DFT results

| crystal | space group | case | theory | remark | result | experimental value |
|---|---|---|---|---|---|---|
| arsenic(II) sulfide (AsS) | C2/m, #12 | - | r2SCAN+D3(BJ) | doubtful: it relaxed to a cell whose proportions differ from the given one's by over 8% | electronic density of states near the Fermi level (within about 0.4 eV) 0.040 states/eV per atom | - |
| tetragonal Heusler Rh$_2$FeSn | - | - | DFT (r2SCAN) | - | interband part of Im ε(ω) at a photon energy of 0.5 eV 17; interband part of Im ε(ω) at a photon energy of 0.75 eV 16; interband part of Im ε(ω) at a photon energy of 1 eV 16; interband part of Im ε(ω) at a photon energy of 1.25 eV 17; interband part of Im ε(ω) at a photon energy of 1.5 eV 22; interband part of Im ε(ω) at a photon energy of 2 eV 25 | - |
| Lu$_2$CoGa$_8$ | P4/mmm, #123 | - | DFT (r2SCAN) | - | theoretical energy gap 0.0 eV | band gap 0 eV (a metal, no gap) |
| NbV2Ge | Ama2 | - | PBEsol+DMFT | - | maximum long-time d-shell magnetic moment in the paramagnetic phase 0.413 Bohr magnetons; maximum instantaneous local moment of a d shell 1.924 Bohr magnetons; m*/m$_{band}$ 1.317 | - |
| Si3GeC6 | Cm | +1.5% biaxial strain in the (100) plane | PET-MAD-S 1.6 (machine-learned potential) | - | min. optical phonon freq. at Γ (imag. as negative) 181.2 cm^-1 | - |
| rhombohedral perovskite lanthanum aluminum oxide | - | Ca$_\text{La}$-N$_\text{O}$ associate | hybrid DFT (HSE06) | Ca_La–N_O(+5) may not be converged | net spin moment at charge +5 1 Bohr magnetons | - |
| Hf2SnV2S10 | P-3m1 | - | rVV10 | - | mean atomic volume 21 Å^3/atom | - |
| BiSb$_3$S$_6$ | P2$_1$/m, #11 | - | r2SCAN and r2SCAN+rVV10 | - | electronic part of the relative permittivity (ε$_{el}$) 11.6; ionic contribution to the dielectric constant 83.5; refractive index (RI) 3.41; double refraction 0.692; sub-bandgap reflectance 0.298; electronic polarizability 46.4 Å³ per formula unit | - |
| calcium difluoride (CaF$_2$) | Pnma, #62 | electrons | r2SCAN+SOC | - | thermoelectric power at 600 K and a carrier density of 1e+18 cm⁻³ -590 μV K⁻¹; thermoelectric power at 600 K and a carrier density of 1e+19 cm⁻³ -394 μV K⁻¹; thermoelectric power at 600 K and a carrier density of 1e+20 cm⁻³ -218 μV K⁻¹; thermoelectric power at 600 K and a carrier density of 1e+21 cm⁻³ -85 μV K⁻¹ | - |
| MoCo | P4/mmm | +2% biaxial strain in the (001) plane | hybrid DFT (HSE06) | - | theoretical energy gap 0.0 eV | - |
| Ba$_2$PtAuAl$_4$ | Amm2, #38 | - | DFT (r2SCAN) | - | interband part of Im ε(ω) at a photon energy of 3 eV 8.2; interband part of Im ε(ω) at a photon energy of 5 eV 5.9 | - |
| TiN2O6F2 | P-3 | - | r2SCAN+D3(BJ) | doubtful | orientationally averaged effective hole mass (harmonic average) 2.295 m₀ | - |